Calculated properties

We ran LDA on ZnV2O6 (Amm2) (at 2 GPa) and found that its cell volume per atom is 14.0 A^3/atom. In the lab, ZnV2O6 (C2) at ambient pressure shows a volume of 11.07 Å³/atom (diffraction). When GaMoNbTi (Cmm2) is calculated with HSE03, the cell volume per atom is 16.1 A^3/atom. When Al3GaN2P2 (Pm) (+3% uniaxial strain along [001]) is calculated with PBEsol, the cell volume per atom is 15.1 A^3/atom. When GaInV4 (C2/m) is calculated with optB88-vdW, the cell volume per atom is 15.2 A^3/atom. When Ta2BaSe2S2 (Pmm2) is calculated with r2SCAN+rVV10, the cell volume per atom is 23.4 A^3/atom. We ran r2SCAN+rVV10 on PaY2NaSe6 (R3) and found that its cell volume per atom is 28.7 A^3/atom. When CrBa5N5 (C2/m) is calculated with r²SCAN, the cell volume per atom is 24.9 A^3/atom. We ran MACE-MPA-0 (machine-learned potential) on Ti4PbO9 (C2) and found that its cell volume per atom is 14.4 A^3/atom. We ran HSE06 on Cs2YbCl4 (I4/mmm) (+1.5% biaxial strain in the (001) plane) and found that its cell volume per atom is 38.0 A^3/atom. We ran r²SCAN on Sn2Mn3S2 (R-3m) and found that its cell volume per atom is 19.4 A^3/atom. When TiCaP2O8 (C2/m) is calculated with r²SCAN, the cell volume per atom is 12.2 A^3/atom. When AlSiS3 (P-31m) is calculated with r2SCAN+rVV10, the cell volume per atom is 19.6 A^3/atom.